[r2SCAN+rVV10] bismuth germanate (100) [I-43d]/XeIF7 (001) [I4/m]: work of interfacial separation = 0.185 J/m^2, closest atomic contact across the interface = 2.69 angstrom, interface dipole potential step ΔV = 0.492 eV
[PBEsol] TaSrNO2 [Ima2], -3% biaxial strain in the (001) plane: E(ε) − E(0) = 33.47 meV per atom, mean in-plane stress (negative in compression) = -13.27 GPa
[r2SCAN] Mo3TiN4 [P2/m], +3% biaxial strain in the (001) plane: DOS within ~0.2 eV of E_F = 0.478 states/eV per atom, E(ε) − E(0) = 33.72 meV per atom, mean in-plane stress (negative in compression) = 17.37 GPa
[r2SCAN] TiCuY2S5 [Cmc21]: bulk modulus = 90 GPa
[HSE06] Cd2SrRb3F9 [P-3m1]: computed energy band gap = 6.17 eV
[r2SCAN+U] TaMnSr2O6 [P21/c], at 300 K: cubic anharmonic force as a percentage of the harmonic force at classical thermal displacements = 14, 4ph percentage of the scattering rate of heat-carrying modes = 10, percentage of lattice thermal conductivity from wave-like tunnelling = 18
[r2SCAN+U] CoCrWO6 [P42nm]: energy separation to the next valence band of the same spin = 0.42 eV
[r2SCAN] Y5PtGa2 [Pbam]: n(Y 4d) per atom summed over filled states = 2.0, occupied Y 4d band centre relative to E_F = -1.74 eV, n(Pt 5d) per atom summed over filled states = 8.9, occupied Pt 5d band centre relative to E_F = -3.92 eV, n(Ga 4s) per atom summed over filled states = 1.2, occupied Ga 4s band centre relative to E_F = -6.05 eV
[r2SCAN+rVV10] palladium (100) [Fm-3m]/zinc sulfide (100) [F-43m], fit 2 (remark: this method failed a lab check: work of separation): work of interfacial separation = 2.38 J/m^2
[r2SCAN] Ca2P2S6 [P21/c]: shear modulus = 20.0 GPa, modulus of elasticity = 50.9 GPa, Poisson's ratio = 0.27, volumetric mass density = 2.50 g/cm^3, B = 36.9 GPa, universal anisotropy index A^U = 0.29
[r2SCAN] GaInBa3Si2 [Imm2]: ΔE_f = -0.53 eV/atom
[r2SCAN + spin-orbit coupling] ZrSiS (zirconium silicon sulfide) [P4/nmm] (remark: The undoped crystal's own electrons and holes change the coefficient by 10 μV/K or more up to 10²⁰ per cm³ at 300 K, up to 10²¹ at 600 K and up to 10²¹ at 900 K, and the second set's often at heavier doping and lower temperature too. Those values hang on the overlap, and on giving electrons and holes the same relaxation time. r2SCAN can close a real gap): intrinsic carrier concentration at 300 K = 2.2e+20 cm^-3, intrinsic carrier concentration at 600 K = 3.4e+20 cm^-3, intrinsic carrier concentration at 900 K = 4.9e+20 cm^-3
[r2SCAN] Sr2Mn2O4Se [Pnma]: magnetic moment per atom = 0.00 Bohr magnetons per atom
[r2SCAN] W2LuCsO8 [P2/c]: atomic volume = 14.9 Å^3/atom [observed: volume 14.43 Å³/atom (diffraction)]
[LDA] V2Se [P4/nmm], +2.4% uniaxial strain along [001]: DOS within ~0.2 eV of E_F = 0.868 states/eV per atom
[r2SCAN+rVV10] Fr4Sb2S5 [Cm], Sb-121 Mossbauer data: average isomer shift relative to InSb = -1.94 mm/s
[r2SCAN] Sc4Ag3Al [P4/mmm]: shortest Sc–Ag bond length = 2.92 angstrom, shortest Sc–Al bond length = 2.95 angstrom
[r2SCAN] GaMnIr2 [P4/mmm]: ρ × λ (worst axis) = 32.2 ×10⁻¹⁶ Ω m²
[r2SCAN] Co2Zr2Y [I4/mmm]: magnetic moment per atom = 0.00 Bohr magnetons per atom
[r2SCAN+rVV10] GeS (germanium(II) sulfide) [Pmma]: n(Ge 4s) per atom summed over filled states = 1.3, occupied Ge 4s band centre relative to E_F = -10.21 eV, n(Ge 4p) per atom summed over filled states = 2.4, n(S 3p) per atom summed over filled states = 4.5, occupied S 3p band centre relative to E_F = -3.72 eV
[r2SCAN+D4] CdLiNaO2 [P3m1], -3% biaxial strain in the (11-20) plane: E(ε) − E(0) = 9.519 meV per atom, mean in-plane stress (negative in compression) = -4.314 GPa
[rev-vdW-DF2] CuTe5 [Cmcm]: volumetric mass density = 6.82 g/cm^3, density of states at the Fermi energy = 0.568 per eV per atom
[HISS] Pt3S8 [R-3]: DOS within ~0.4 eV of E_F = 0.274 states/eV per atom
[r2SCAN+D3(BJ)] AlS (aluminium monosulfide) [P-3m1]: arithmetic mean of the Voigt and Reuss shear moduli = 19.86 GPa, Young's modulus (Voigt–Reuss–Hill average) = 49.96 GPa, elastic constant C11 = 118.7 GPa, elastic constant C12 = 32.68 GPa, elastic constant C13 = 9.71 GPa
[r2SCAN] γ-MoC [P-6m2]: ΔE_f = -0.16 eV/atom [observed: formation enthalpy -8.4 kJ/mol (simple hexagonal, 298 K)]
[BEEF-vdW] Bi5Sb7 (0 1 0) [Cm], 6.6 Å film: surface ionisation energy = 4.73 eV
[r2SCAN] Fe6Si [R-3m]: iron 3d density of states at the Fermi energy per eV per iron atom = 0.63, silicon 3p density of states at the Fermi energy per eV per silicon atom = 0.23
[r2SCAN] CoFe [Cmmm]: lightness in the CIE L*a*b* color space = 77, CIELAB a* (+ red, − green) = 0.00, b* value = 1, chroma C* = 1
[r2SCAN+rVV10] BiBa4Br3 [Cmmm]: ε_2 at 3 eV excluding the intraband (Drude) term = 3.6, ε_2 at 5 eV excluding the intraband (Drude) term = 3.1
[r2SCAN+U+rVV10] Mn4(C2O4)(PO4)2·2H2O [P21/c]: shortest H–O bond length = 0.98 angstrom, shortest C–O bond length = 1.25 angstrom, shortest P–O bond length = 1.53 angstrom, shortest Mn–O bond length = 2.11 angstrom
[r2SCAN] Pt3Ti2Mg [P4/mmm]: ΔE_f = -0.97 eV/atom
[r2SCAN+U+rVV10] Fe(O2)F2 [P-1]: volumetric mass density = 3.10 g/cm^3